Within r2SCAN+rVV10, CuIrTe$_4$ (C2/m, No. 12) is found to have a plasma energy of 3.83 eV, a r.m.s. Fermi speed of 5.97 ×10⁵ m/s, a λ × ρ$_0$ of 21.9 ×10⁻¹⁶ Ω m², a ħω_p,min of 2.47 eV, a maximum plasma energy ħω_p of 4.52 eV and a product of bulk resistivity and mean free path (ρ$_{0λ}$) along the optimal axis of 17.0 ×10⁻¹⁶ Ω m².

Within HSE, GaAl$_5$N$_5$As (R3, No. 146) is found to have a calculated lowest direct bandgap of 2.821 eV.

Within HSE, a neutral Bi vacancy in a sheet of NiBi2F8 (33-atom cell) (remark: doubtful: the cell isn't fully relaxed) is found to have an IP of 9.4 eV.

SrScGe (I4/mmm, No. 139) (non-spin-polarized) was studied in r²SCAN, where its bulk modulus B$_0$ equals 45 GPa.

Ba$_3$NiSb$_2$O$_9$ (P$\bar{3}$m1, No. 164) was studied in r2SCAN+U, where its E$_{hull}$ equals 0.0 meV/atom, its density ρ equals 6.99 g/cm3 and its formation energy with SOC equals -2.338 eV atom⁻¹. When Ba3NiSb2O9 (hexagonal elpasolite, P63mc) is measured, the density is 6.64 g/cm³.

Within HSE, Tl$_2$TeSe$_4$ (C2/m, No. 12) is found to have a calculated band gap of 0.8 eV.

BaAs$_2$O$_6$ (C2/c, No. 15) was studied in HSE, where its lattice constant a equals 7.394 angstrom, its unit-cell parameter b equals 17.84 angstrom, its c-axis lattice parameter equals 5.003 angstrom, its density ρ equals 4.942 g/cm3, its ⟨d$_{NN}$⟩ equals 1.847 angstrom and its lattice parameter β (conventional cell) equals 128.7 °.

Within r²SCAN, MgCO$_3$ (P321, No. 150) (remark: signs depend on the cell's orientation) is found to have a nonlinear optical coefficient d$_{11}$ of 0.60 pm/V.

YMg$_5$Sn$_6$ (C2/m, No. 12) was studied in r²SCAN, where its wavelength of the dip in R(λ) equals 610 nm and its reflectivity at the dip equals 65 %.

Within HSE06, on the structure from r2SCANh, of the electrons alone, at long wavelengths, chalcopyrite ZnSiAs$_2$ is found to have a HSE06 refractive index of 3.196 and a HSE06 birefringence of 0.024. Measurements on it find a refractive index of 3.1 (experimental value quoted from a compilation).

monoclinic HfSe$_3$ (001) with a hexagonal Ti$_2$AlC (0001) overlayer was studied in r2SCAN+rVV10 (remark: this method failed a lab check: work of separation), where its work of separation per unit area equals 3.66 J/m2.

Within r2SCAN, with faces that a learned potential relaxed and DFT didn't, nitratine (NaNO$_3$) is found to have a formation energy of a 5 nm nanoparticle from MLIP-relaxed slabs (no DFT relaxation) of -0.973 eV atom⁻¹.

cubic CdS (110) with a cubic NiAl (110) overlayer was studied in r2SCAN+rVV10 (remark: this method failed a lab check: work of separation), where its work of separation per unit area equals 1.28 J/m2.

Within r2SCAN+rVV10 shifted to the HSE06 gap, C$_6$H$_{21}$BN$_3$P (Cc, No. 9) is found to have a refractive index n (λ → ∞) of 1.60, an ε$_∞$ of 2.55, a n(589 nm) of 1.61, a Δn (long-wavelength limit) of 0.013, a birefringence at 589 nm of 0.013 and an Abbe number of 57.

monoclinic Ba$_2$BiTaO$_6$ (+2% uniaxial strain parallel to [100]) was studied in GGA-PBEsol, where its min. optical phonon freq. at Γ (imag. as negative) equals 34.63 cm^-1, its average ε$_∞$ equals 5.698 and its long-wavelength index of refraction (isotropic average) equals 2.387.

Within SevenNet-0 (machine-learned potential), Ca2CdTe2S (Immm) is found to have a G$_{VRH}$ of 19.04 GPa, a Young's modulus E in the Hill approximation of 49.58 GPa, a ν$_{VRH}$ of 0.302, a longitudinal acoustic velocity (polycrystalline average) of 3.826 km/s, a transverse acoustic velocity v$_T$ in polycrystalline form of 2.038 km/s and a θ$_D$ from the mean sound velocity of 220.8 K.

NaAu$_3$HfTe$_4$ (P$\bar{4}$3m, No. 215) (under biaxial strain of +3.6% in the (001) plane) was studied in GGA-PBEsol, where its harmonic average of the effective mass of holes over crystal directions equals 0.316 m₀, its energy difference ΔE with respect to the unstrained lattice equals 11.67 meV/atom and its average in-plane stress (tensile positive) equals 1.729 GPa.

Within r²SCAN, La$_5$Pt$_2$Sn (I4/mcm, No. 140) is found to have a magnetization M of 0.1 μ_B/atom.

Ag$_2$PbSeS (I4cm, No. 108) was studied in r2SCAN+rVV10, where its electric field gradient V$_{zz}$ at S equals 2.33 ×10²¹ V/m², its η of the EFG at S equals 0.00, its unsigned quadrupole coupling constant (QCC) of S equals 3.91 MHz and its highest nuclear quadrupole resonance frequency of sulfur equals 1.96 MHz.

Within r²SCAN, β-NaAlO$_2$ is found to have an ε$_∞$ of 2.49, an ionic dielectric constant of 3.03, a refractive index of 1.58, an optical anisotropy Δn of 0.015, a below-gap reflectance of 0.050 and an electronic polarizability volume of 3.90 Å³ per formula unit. As measured, it has a refractive index of 1.566 (at 589 nm).

Within r2SCAN with HSE06 band edges, O vacancy in Sr2BiV3O11 (P-1) (site 2i at 0.47 0.66 0.41, in the growth that favours it most) (remark: further charges may be stable) is found to have a defect formation energy E^f for a mid-gap Fermi level of -0.41 eV.

Within r²SCAN, Sc$_3$SnSe$_2$ (Immm, No. 71) is found to have a ratio of absorption cross-section to particle volume for a small sphere suspended in water at wavelengths of 400 to 700 nm of 17 μm²/μm³ and a ratio of absorption cross-section to particle volume for a small sphere suspended in water at wavelengths of 700 to 1350 nm of 8.1 μm²/μm³.

Within r²SCAN, NaEuCu$_2$F$_8$ (I422, No. 97) is found to have an enthalpy of formation of -2.8 eV atom⁻¹.

Within r2SCAN+U, Ba3Mn2ZrO9 (P63/mmc) is found to have a B/G ratio of 1.69, a P-wave velocity V$_P$ of 6.42 km/s, a sound velocity v$_T$ (shear mode) of 3.70 km/s, an average elastic wave velocity v$_m$ of 4.11 km/s, a θ$_{Debye}$ of 515 K and a lower limit of lattice thermal conductivity of 1.4 W/(m·K).

Within r²SCAN, CsNa$_2$ScCl$_6$ (R3, No. 146) (remark: doubtful) is found to have an effective mass of electrons of 5.43 m₀.

SrBi$_2$Te$_4$ (R$\bar{3}$m, No. 166) (at a temperature of 300 K) was studied in r2SCAN+rVV10, where its lattice thermal conductivity along the a axis equals 2.4 W/(m·K), its LTC along the b-axis equals 2.4 W/(m·K) and its κ$_L$ along c equals 0.82 W/(m·K).

an orthorhombic Gd$_3$GaO$_6$ (110)/orthorhombic Ba$_2$PdF$_6$ (111) junction was studied in r2SCAN+rVV10 with HSE06 band edges (remark: 4f levels left out), where its VBO (Gd$_3$GaO$_6$ − Ba$_2$PdF$_6$) equals 0.46 eV and its CBO (Gd$_3$GaO$_6$ − Ba$_2$PdF$_6$) equals 1.76 eV.

Within r²SCAN, LiF (Fm-3m) is found to have a volume per atom of 8 A^3/atom. In experiments on LiF (Fm-3m), the volume is 8.17 Å³/atom (diffraction).

Within r2SCAN+U+rVV10 shifted to the HSE06 gap, CsMnScCl$_6$ (P312, No. 149) is found to have a refractive index n (λ → ∞) of 1.67, an ε$_∞$ of 2.78, a n(589 nm) of 1.69, a Δn (long-wavelength limit) of 0.007, a birefringence at 589 nm of 0.009 and an Abbe number of 36.

Rb2NaBiF6 (Fm-3m) was studied in r²SCAN, where its volume per atom equals 18 A^3/atom. Experimentally, Rb2NaBiF6 (Fm-3m) has a volume of 18.24 Å³/atom (diffraction).

the CaMgGe(101) surface (Pnma, No. 62) (terminated by CaGe over Ca) was studied in r²SCAN, where its E$_{vac}$ − E$_F$ equals 2.8 eV.

CuBeAsO$_4$ (I$\bar{4}$, No. 82) was studied in r²SCAN, where its E$_{hull}$ equals 51 meV/atom, its cohesive energy equals 4.71 eV atom⁻¹ and its density ρ equals 4.50 g/cm3.